First-principles data

Crystal	Space group	System	Theory	E_form [eV/atom]	measured
Cu2AlInTe4	No. 82	-	PBEsol	-0.26	-
Li2SrTl	No. 225	-	r2SCAN	-0.26	-
Li2AuI3	P-421m	-	r²SCAN+rVV10	-0.90	-
MgGa2As3H3Se	No. 36	-	r2SCAN	-0.34	-
AuTaCl7	No. 1	-	r2SCAN	-1.18	-
Rb3Gd5O9	P3m1	-	r2SCAN	-3.06	-
BaCoGeO4	No. 9	-	r²SCAN+U	-2.19	-
CsTi2O3F3	F-43m	-	HSE06	-3.30	-
NaPd2AuSb	No. 129	-	PBE	-0.30	-
AgAlSi	P4/nmm	-	PBEsol	0.15	-
Li2AlRhS4	P-3m1	-	r2SCAN	-1.18	-
β-cristobalite SiO2	I-42d	-	MACE-MPA-0 (machine-learned potential)	-2.98	SiO2 (P3221): formation enthalpy -910.6 kJ/mol (298.15 K, CODATA key value)
BiHgO2Br	No. 60	-	r²SCAN+D4	-0.92	-
rock-salt indium(II) telluride	-	-	r2SCAN	-0.39	InTe (I4/mcm): formation enthalpy -17.2 kcal/mol (298 K)
La2Mg3P4	No. 194	-	r2SCAN	-1.25	-
GdOF	Cm	-	r2SCAN	-3.94	GdOF (R-3m): formation enthalpy -1201 kJ/mol (powder, 298 K, oxide melt drop solution calorimetry)
SbOCl	P4/nmm	-	r²SCAN+rVV10	-1.31	SbOCl (P21/c): formation enthalpy -374 kJ/mol (single crystal, 298 K)
Sr2Y5As5	No. 139	-	r2SCAN	-1.49	-
Na3VO4·3H2O	No. 146	-	r²SCAN+U+rVV10	-1.67	-
InSeBr (indium selenobromide)	No. 12	-	r²SCAN+rVV10	-0.82	-
LiCuTi2O3	P4/mmm	-	r2SCAN	-2.18	-
Cs2CuPaS4	Fddd	-	r²SCAN+rVV10	-1.28	-
PaOF3	P2/m	-	r²SCAN+rVV10	-3.94	-
LiCuNb2S4	No. 51	-	r²SCAN+rVV10	-1.21	-
BaZnO2	Cmcm	-	r2SCAN	-2.26	-
LiAgAl2Se4	No. 82	-	r2SCAN	-1.00	-
RbTa3O6	P-62m	-	r²SCAN+rVV10	-2.65	-
KSnP	No. 194	-	PET-OMAD-S (machine-learned potential)	-0.12	-
HgZnAsI	No. 156	-	PET-MAD-S 1.6+D3(BJ) (machine-learned potential)	-0.32	-
Li2GaAlS4	I-4	-	PBE	-1.17	-
KCaZr2F11	No. 71	-	r2SCAN	-3.97	-
Mg5Zn3Ta4O18	No. 143	non-spin-polarized	r²SCAN+rVV10	-2.84	-